Calculated properties

r2SCAN meta-GGA run on In3O2F5 (space group Pnma) finished: oxygen electric field gradient (Vzz) = -2.32 ×10²¹ V/m², oxygen electric field gradient (EFG) asymmetry parameter = 0.85, abs(CQ) for O = 1.43 MHz, highest O NQR frequency = 0.389 MHz
r2SCAN with HSE06 band edges run on Ag2CuPS4 (space group I-4), vacant silver site, 2c position, (x, y, z) = (0, 0.5, 0.25), growth chemical potentials minimizing the defect's E_form finished: formation energy at the VBM for charge state +1 = 0.99 eV, formation energy at the VBM for charge state 0 = 0.60 eV, formation energy at the VBM for charge state -1 = 0.73 eV
r2SCAN meta-GGA run on Eu2ZnP2 (space group Cmc2_1) finished: rigidity modulus = 31.3 GPa, elastic modulus = 78.9 GPa, Poisson's ratio σ = 0.26, volumetric mass density = 6.10 g/cm3, bulk modulus of elasticity = 54.2 GPa, universal elastic anisotropy index = 0.97
r2SCAN meta-GGA run on K2BaCd2Te4 (space group C2/m) (remark: doubtful) finished: hole effective mass (harmonic mean over directions) = 0.672 m0
r2SCAN+rVV10 shifted to the HSE06 gap run on Rb2Cu2CdCl6 (space group C2/m) finished: theoretical blueshift of the absorption onset from the bandgap = 0.23 eV, threshold energy for direct absorption of 10 per micrometer = 4.14 eV, coefficient of direct absorption for 589 nm light = 0.00 per μm, ideal solar cell efficiency for a 0.5 μm thick absorber with direct absorption only = 5.3 %
r2SCAN+rVV10 run on La6As3P2Te (space group C2/m) finished: N(EF) including spin-orbit coupling = 0.21 per eV per atom
evGW@r2SCAN run on SrCaTi2F10 (space group C2) finished: theoretical band gap = 7.3 eV
r2SCAN meta-GGA run on face-centered cubic Rh finished: 4d orbital population per Rh atom (occupied states) = 8.1, mean energy of the filled rhodium 4d states measured from the Fermi level = -3.15 eV
r2SCAN meta-GGA run on Y3Au4Al7 (space group C2/m) finished: R at λ = 450 nm = 51 %, R at λ = 550 nm = 57 %, R at λ = 633 nm = 59 %, R at λ = 650 nm = 59 %
r2SCAN+rVV10 with HSE06 band edges run on film of YZn(110) [Pm-3m] on BaO(100) [Fm-3m], coincidence cell 2 (remark: this method failed a lab check: a barrier's change between two metals on one substrate) finished: electron Schottky barrier = 0.00292 eV, hole Schottky barrier = 3.22 eV
r2SCAN meta-GGA run on Ba2Mg6PdGa (space group R-3m) finished: ε1 at 633 nm = -6.7, imaginary part of the relative permittivity at 633 nm = 21
r2SCAN meta-GGA run on ZrFeZn2 (space group Cmcm) finished: density of states at the Fermi energy = 0.67 per eV per atom
r2SCAN meta-GGA run on ZnIn2Ga (space group R3m) finished: B0 = 44 GPa
r2SCAN meta-GGA run on NiNb2N4 (space group Fd-3m) finished: volume = 12 A^3/atom
r2SCAN meta-GGA run on RhRuSe4 (space group P2_1/c) finished: 4d orbital population per Rh atom (occupied states) = 8.1, mean energy of the filled rhodium 4d states measured from the Fermi level = -3.46 eV, 4d orbital population per Ru atom (occupied states) = 7.2, mean energy of the filled ruthenium 4d states measured from the Fermi level = -3.01 eV, 4p orbital population per Se atom (occupied states) = 4.1, mean energy of the filled selenium 4p states measured from the Fermi level = -5.05 eV
r2SCAN meta-GGA run on SrYPt4Si4 (space group P4mm) finished: hyperbolic bandwidth = 0.00 eV, mean imaginary part of the interband dielectric function from 800 to 2500 nm = 36
r2SCAN+SOC run on Ga2MoO6 (space group P4_2/mnm) (remark: The undoped crystal's own electrons and holes change the coefficient by 10 μV/K or more up to 10¹⁸ per cm³ at 900 K, and the second set's often at heavier doping and lower temperature too. Those values hang on the gap, and on giving electrons and holes the same relaxation time. r2SCAN usually makes a gap too narrow. HSE06 gives these bands a gap of 2.00 eV) finished: undoped thermopower at 600 K with ∇T along c = -704 μV/K, undoped thermopower at 900 K with ∇T along c = -516 μV/K
r2SCAN meta-GGA run on Nb2(PO4)3 (space group C2/c), (001) surface, ending in NbO2 over O finished: outward relaxation of surface O atoms relative to the slab center = -0.07 Å, outward relaxation of surface Nb atoms relative to the slab center = -0.60 Å
r2SCAN meta-GGA run on Ti2VIr (space group P4/mmm) finished: N(EF) including spin-orbit coupling = 0.69 per eV per atom, SOC-corrected cohesive energy = 5.66 eV per atom
r2SCAN meta-GGA run on tetragonal TlSe finished: theoretical smallest valence-to-conduction band gap at the same k-point = 0.975 eV; vs experiment: smallest direct gap = 1.05 eV (along c, polarised optical measurement)
HSE06 hybrid DFT run on La8Cu3O16 (space group P1), (01-1) slab, La-terminated, with O and O beneath, from the bulk band edges finished: CBM depth below vacuum = 3.3 eV
HISS+SOC run on LaNiBi (space group F-43m) finished: electron effective mass = 0.42 m0
r2SCAN meta-GGA run on Sc4Ni2Ga5 (space group P2/m) finished: 4p orbital population per Ga atom (occupied states) = 2.3, mean energy of the filled gallium 4p states measured from the Fermi level = -2.86 eV
r2SCAN meta-GGA run on Cs4CaMg3F12 (space group R-3m) finished: mean force-constant self-term for Cs = 45 N/m, mean force-constant self-term for Ca = 147 N/m, mean force-constant self-term for Mg = 198 N/m, mean force-constant self-term for F = 86 N/m
r2SCAN meta-GGA run on Ca2Pd8As (space group Amm2) (remark: metallic, and in good metals electrons carry most of the heat) finished: Pugh's ratio B/G = 3.11, longitudinal sound velocity = 4.48 km s⁻¹, transverse acoustic velocity = 2.13 km s⁻¹, Debye sound velocity vD = 2.39 km s⁻¹, Debye characteristic temperature = 270 K, κ_min = 0.70 W/mK
r2SCAN meta-GGA run on Rb2TaNbO6 (space group Imm2) (remark: doubtful) finished: hole effective mass (harmonic mean over directions) = 1.657 m0
r2SCAN meta-GGA run on La2AuIn8 (space group P4/mmm) finished: CIE L* = 87, CIELAB a* = -1, CIELAB b* (+ yellow, − blue) = 4, C* = 4
r2SCAN meta-GGA run on HfTaCo2Ir2Zn2 (space group P-4m2) finished: maximum integrated spin magnetization within an atomic sphere = 1.36 μ_B, energy difference E_non-AM − EAM between the most stable non-altermagnetic and altermagnetic orders = -2.1 meV per magnetic atom
r2SCAN shifted to the HSE06 gap run on Na4BiIn3O8 (space group R-3m) finished: theoretical blueshift of the absorption onset from the bandgap = 1.13 eV, threshold energy for direct absorption of 10 per micrometer = 3.61 eV, coefficient of direct absorption for 589 nm light = 0.00 per μm, ideal solar cell efficiency for a 0.5 μm thick absorber with direct absorption only = 0.6 %
r2SCAN+U run on AgNiF3 (space group Cmcm) finished: Pugh's ratio B/G = 3.73, longitudinal sound velocity = 4.48 km s⁻¹, transverse acoustic velocity = 1.99 km s⁻¹, Debye sound velocity vD = 2.25 km s⁻¹, Debye characteristic temperature = 292 K, κ_min = 0.89 W/mK
r2SCAN meta-GGA run on SrCuAuSi2 (space group I-4m2) finished: abs(CQ) for Cu = 2.71 MHz, highest Cu NQR frequency = 1.36 MHz, silicon electric field gradient (EFG) asymmetry parameter = 0.65
r2SCAN meta-GGA run on LuAu3 (space group Pmmn) finished: volume = 19 A^3/atom